Calculated properties

In the lab, Ge (Fd-3m) shows a volume of 22.64 Å³/atom (298 K, diffraction). We ran Tersoff (force field) on hexagonal-diamond Ge (P63/mmc) (started as lonsdaleite) and found that its V/N is 22.6 A^3/atom.

We ran SevenNet-l3i5 (machine-learned potential) on ordered Si$_{0.5}$Ge$_{0.5}$ (P$\bar{6}$m2) ((10$\bar{1}$0) in-plane biaxial strain of -3.6%) and found that its V/N is 21.0 A^3/atom.

Experimentally, CsDyCdSe3 (Cmcm) has a volume of 31.00 Å³/atom (153 K, diffraction). We ran r2SCAN on CsDyCdSe$_{3}$ (Cmcm) and found that its V/N is 32.0 A^3/atom.

When AlBAs2 (P-4m2) is calculated with revTPSS, the V/N is 18.1 A^3/atom.

In the lab, unstrained Ti (P63/mmc) shows a volume of 17.66 Å³/atom (diffraction). We ran r2SCAN on Ti (Fm-3m) (+1.6% biaxial strain in the (111) plane) and found that its V/N is 17.7 A^3/atom.

We ran r²SCAN+rVV10 on BiCdTe$_{2}$Br (C2/m) and found that its V/N is 32.1 A^3/atom.

We ran r2SCAN on KCdAs (P4/nmm) and found that its V/N is 27.6 A^3/atom.

When CaBeSi (I41md) is calculated with r2SCAN, the V/N is 18.8 A^3/atom.

When PtCuAl (P6$_{3}$/mmc) is calculated with r2SCAN, the V/N is 13.8 A^3/atom.

Measurements on unstrained BN (F-43m) find a volume of 5.91 Å³/atom (diffraction). We ran SevenNet-0 (machine-learned potential) on cubic boron nitride (-2% strain applied along the [110] axis) and found that its V/N is 5.9 A^3/atom.

When Co2SiO4 (Pnma) is measured, the volume is 10.51 Å³/atom (55 K, diffraction). We ran r²SCAN+U on cobalt(II) orthosilicate (Pmn2$_{1}$) and found that its V/N is 12.8 A^3/atom.

We ran PET-OMAD-S (machine-learned potential) on Zn2TeSe (P-4m2) and found that its V/N is 25.1 A^3/atom.

When RbAgClF$_{2}$ (I4/mcm) is calculated with r²SCAN+rVV10, the V/N is 19.7 A^3/atom.

In experiments on LiSn (P2/m), the volume is 20.53 Å³/atom (diffraction). When LiSn (P4/mmm) is calculated with r²SCAN+rVV10, the V/N is 20.4 A^3/atom.

When lithium nitridoferrate(III) (Ibam) (-1.2% strain applied along the [010] axis) is calculated with PET-OMat-S (machine-learned potential), the V/N is 9.0 A^3/atom.

When RbPdP (P4/nmm) is calculated with vdW-DF3-opt2, the V/N is 30.1 A^3/atom.